Calculated properties

According to r2SCAN+rVV10, Ni2P2Se3S3 in P1 (at 600 K) has a lattice thermal conductivity (a) of 4.6 W/(m K), a lattice thermal conductivity (b) of 4.5 W/(m K) and a lattice thermal conductivity (c) of 1.2 W/(m K). At the r2SCAN level, PrP5 in #11 (T/K = 300) shows a lattice thermal conductivity of 6.1 W/(m K), an isotopically pure lattice thermal conductivity of 6.1 W/(m K), a lattice thermal conductivity in 100 nm grains of 3.6 W/(m K), a lattice thermal diffusivity of 3.8 mm²/s, an isochoric heat capacity of 1.62 MJ/(m³ K) and a heat capacity weighted anharmonic linewidth percent of frequency of 1.0. At the r2SCAN+rVV10 level, delta-GeS2 in I41/acd (at 300 K) shows a lattice thermal conductivity (a) of 1.7 W/(m K), a lattice thermal conductivity (b) of 1.7 W/(m K) and a lattice thermal conductivity (c) of 2.3 W/(m K). At the r2SCAN+U level, Sr6Ni5O15 in R32 (at 600 K) shows a lattice thermal conductivity (a) of 1.1 W/(m K), a lattice thermal conductivity (b) of 1.1 W/(m K) and a lattice thermal conductivity (c) of 2.1 W/(m K). According to r2SCAN, CuV3O8 in #2 (T/K = 600) has a lattice thermal conductivity (a) of 4.0 W/(m K), a lattice thermal conductivity (b) of 3.5 W/(m K) and a lattice thermal conductivity (c) of 2.8 W/(m K). At the r2SCAN level, MgZn3O4 in #8 (T/K = 600) shows a lattice thermal conductivity of 12 W/(m K), an isotopically pure lattice thermal conductivity of 13 W/(m K), a lattice thermal conductivity in 100 nm grains of 7.9 W/(m K), a lattice thermal diffusivity of 3.7 mm²/s, an isochoric heat capacity of 3.28 MJ/(m³ K) and a heat capacity weighted anharmonic linewidth percent of frequency of 2.3. According to r2SCAN+U, Ba4NiO6 in R-3c (at 300 K) has a lattice thermal conductivity of 3.0 W/(m K), an isotopically pure lattice thermal conductivity of 3.0 W/(m K), a lattice thermal conductivity in 100 nm grains of 2.2 W/(m K), a lattice thermal diffusivity of 1.4 mm²/s, an isochoric heat capacity of 2.12 MJ/(m³ K) and a heat capacity weighted anharmonic linewidth percent of frequency of 2.4. According to r2SCAN+U, Pb8MnSi6O21 in R-3c (at 300 K) has a lattice thermal conductivity of 0.72 W/(m K), an isotopically pure lattice thermal conductivity of 0.72 W/(m K), a lattice thermal conductivity in 100 nm grains of 0.69 W/(m K), a lattice thermal diffusivity of 0.35 mm²/s, an isochoric heat capacity of 2.04 MJ/(m³ K) and a heat capacity weighted anharmonic linewidth percent of frequency of 6.8. According to r2SCAN+U, Cu2NiSnO4 in #10 (T/K = 300) has a lattice thermal conductivity (a) of 15 W/(m K), a lattice thermal conductivity (b) of 17 W/(m K) and a lattice thermal conductivity (c) of 34 W/(m K). According to r2SCAN+rVV10, MnGeSe3 in #148 (T/K = 300) (remark: metallic, and in good metals electrons carry most of the heat; the lattice part leaves out scattering by electrons, so may be too high) has a lattice thermal conductivity of 3.7 W/(m K), an isotopically pure lattice thermal conductivity of 3.8 W/(m K), a lattice thermal conductivity in 100 nm grains of 2.7 W/(m K), a lattice thermal diffusivity of 2.1 mm²/s, an isochoric heat capacity of 1.73 MJ/(m³ K) and a heat capacity weighted anharmonic linewidth percent of frequency of 1.8. At the r2SCAN+U level, CaFeGaO4 in #63 (T/K = 300) shows a lattice thermal conductivity of 17 W/(m K), an isotopically pure lattice thermal conductivity of 17 W/(m K), a lattice thermal conductivity in 100 nm grains of 12 W/(m K), a lattice thermal diffusivity of 7.0 mm²/s, an isochoric heat capacity of 2.46 MJ/(m³ K) and a heat capacity weighted anharmonic linewidth percent of frequency of 1.3. At the r2SCAN+U level, 1T-Li2MnO2 (T/K = 300) shows a lattice thermal conductivity (a) of 8.0 W/(m K), a lattice thermal conductivity (b) of 8.0 W/(m K) and a lattice thermal conductivity (c) of 5.8 W/(m K). At the r2SCAN+rVV10 level, CuMoTeO6 in #18 (T/K = 300) shows a lattice thermal conductivity of 2.4 W/(m K), an isotopically pure lattice thermal conductivity of 2.5 W/(m K), a lattice thermal conductivity in 100 nm grains of 2.0 W/(m K), a lattice thermal diffusivity of 0.98 mm²/s, an isochoric heat capacity of 2.48 MJ/(m³ K) and a heat capacity weighted anharmonic linewidth percent of frequency of 3.2. According to r2SCAN, BaGe(BO3)2 in R-3 (at 300 K) has a lattice thermal conductivity of 6.4 W/(m K), an isotopically pure lattice thermal conductivity of 6.5 W/(m K), a lattice thermal conductivity in 100 nm grains of 4.3 W/(m K), a lattice thermal diffusivity of 2.9 mm²/s, an isochoric heat capacity of 2.22 MJ/(m³ K) and a heat capacity weighted anharmonic linewidth percent of frequency of 1.7. At the r2SCAN level, Al2TeS4 in #87 (T/K = 600) shows a lattice thermal conductivity (a) of 2.6 W/(m K), a lattice thermal conductivity (b) of 2.6 W/(m K) and a lattice thermal conductivity (c) of 4.3 W/(m K). According to r2SCAN+U, Li2FeF5 in #15 (T/K = 300) has a lattice thermal conductivity (a) of 1.9 W/(m K), a lattice thermal conductivity (b) of 2.1 W/(m K) and a lattice thermal conductivity (c) of 2.5 W/(m K). According to r2SCAN, IrSbS in Pca21 (at 300 K) has a lattice thermal conductivity of 21 W/(m K), an isotopically pure lattice thermal conductivity of 21 W/(m K), a lattice thermal conductivity in 100 nm grains of 9.5 W/(m K), a lattice thermal diffusivity of 11 mm²/s, an isochoric heat capacity of 2.01 MJ/(m³ K) and a heat capacity weighted anharmonic linewidth percent of frequency of 0.24. At the r2SCAN+rVV10 level, monoclinic GeP in #12 (T/K = 300) shows a lattice thermal conductivity of 23 W/(m K), an isotopically pure lattice thermal conductivity of 28 W/(m K), a lattice thermal conductivity in 100 nm grains of 11 W/(m K), a lattice thermal diffusivity of 14 mm²/s, an isochoric heat capacity of 1.71 MJ/(m³ K) and a heat capacity weighted anharmonic linewidth percent of frequency of 0.31. According to r2SCAN, AlN (T/K = 300) has a lattice thermal conductivity (a) of 350 W/(m K), a lattice thermal conductivity (b) of 350 W/(m K) and a lattice thermal conductivity (c) of 310 W/(m K). In the lab, it shows a thermal conductivity of 285 W/(m K) (295 K) and a thermal conductivity of 170 W/(m K) (manufacturer's data). At the r2SCAN+rVV10 level, MoTe2 in #187 (T/K = 600) shows a lattice thermal conductivity of 8.7 W/(m K), an isotopically pure lattice thermal conductivity of 9.0 W/(m K), a lattice thermal conductivity in 100 nm grains of 5.5 W/(m K), a lattice thermal diffusivity of 5.6 mm²/s, an isochoric heat capacity of 1.57 MJ/(m³ K) and a heat capacity weighted anharmonic linewidth percent of frequency of 0.90. According to r2SCAN, AlSbO4 in #65 (T/K = 600) has a lattice thermal conductivity of 19 W/(m K), an isotopically pure lattice thermal conductivity of 19 W/(m K), a lattice thermal conductivity in 100 nm grains of 13 W/(m K), a lattice thermal diffusivity of 5.1 mm²/s, an isochoric heat capacity of 3.64 MJ/(m³ K) and a heat capacity weighted anharmonic linewidth percent of frequency of 1.9. According to r2SCAN+U, MnAlCrO4 in #74 (T/K = 600) has a lattice thermal conductivity of 11 W/(m K), an isotopically pure lattice thermal conductivity of 11 W/(m K), a lattice thermal conductivity in 100 nm grains of 7.8 W/(m K), a lattice thermal diffusivity of 3.1 mm²/s, an isochoric heat capacity of 3.66 MJ/(m³ K) and a heat capacity weighted anharmonic linewidth percent of frequency of 1.9. According to r2SCAN+rVV10, SiAsSe in Pnna (at 300 K) has a lattice thermal conductivity (a) of 8.2 W/(m K), a lattice thermal conductivity (b) of 8.7 W/(m K) and a lattice thermal conductivity (c) of 1.1 W/(m K). According to r2SCAN, Ca2MgMoO6 in #14 (T/K = 600) has a lattice thermal conductivity of 2.8 W/(m K), an isotopically pure lattice thermal conductivity of 2.8 W/(m K), a lattice thermal conductivity in 100 nm grains of 2.4 W/(m K), a lattice thermal diffusivity of 0.83 mm²/s, an isochoric heat capacity of 3.35 MJ/(m³ K) and a heat capacity weighted anharmonic linewidth percent of frequency of 5.4.